Computed values

According to HSE, rubidium bismuth zinc oxide (RbBiZnO3) [P2_1/m, #11] has a computed VBM–CBM gap of 3.4 eV.
According to r²SCAN+rVV10, Sr2GeSe4 [P2_1, #4] has a computed VBM–CBM gap of 2.1 eV. In experiments on Sr2GeSe4 (Ama2), the band gap is 2.0 eV (optical).
According to HISS, Cu2MgSiSeTe3 [Cm, #8] (+2.25% biaxial strain in the (001) plane, other dimensions held) has a computed VBM–CBM gap of 2.0 eV.
At the HSE level, scandium iron silicide (ScFe2Si2) [Pbcm, #57] shows a computed VBM–CBM gap of 0.1 eV.
At the WC level, La2BiO2 [I4/mmm] (-1.6% biaxial strain in the (001) plane) shows a computed VBM–CBM gap of 0.0 eV.
According to r²SCAN, SrB2Se4 [Cccm] (on the lattice of SrB2S4) has a computed VBM–CBM gap of 1.6 eV.
At the HSE level, PdPuO4 [P21/c] shows a computed VBM–CBM gap of 1.8 eV.
At the HSE level, lithium bismuth neptunium sulfide (LiBiNpS4) [Imma, #74] shows a computed VBM–CBM gap of 1.8 eV.
According to MS-PBEl, Ta3Cr intermetallic [Immm, #71] (on the lattice of V3Cr) has a computed VBM–CBM gap of 0.0 eV.
According to PBE0, CaC2 [I4/mmm] has a computed VBM–CBM gap of 3.4 eV.
According to HSE, yttrium gold sulfide (Y4AuS2) [Cmcm, #63] has a computed VBM–CBM gap of 0.0 eV.
At the r²SCAN level, In2GaBSb2As2 [Pmm2] shows a computed VBM–CBM gap of 0.0 eV.
At the HSE level, antiperovskite SnFe3C [Pm-3m, #221] shows a computed VBM–CBM gap of 0.0 eV.
According to HSE, the random-alloy phase of BxAl1−xAs (x = 0.923) [F-43m, #216] has a computed VBM–CBM gap of 1.8 eV.
At the r²SCAN level, AgAlO2 [P63/mmc] shows a computed VBM–CBM gap of 1.9 eV. When AgAlO2 (Pna21) is measured, the band gap is 2.95 eV (powder).
At the r²SCAN+D3(BJ) level, Hg4TeSO8 [P2, #3] shows a computed VBM–CBM gap of 1.5 eV.